Simulation summary

MoO₃ (molybdenum trioxide) (P6₃)
functional: HSE06 hybrid DFT
theoretical bandgap: 3.73 eV
expt.: MoO3 (Pnma): band gap = 2.8 eV (powder, diffuse reflectance)

Be₄₉C₁₇N₁₀ (Cm)
functional: HSE06 hybrid DFT
theoretical bandgap: 1.87 eV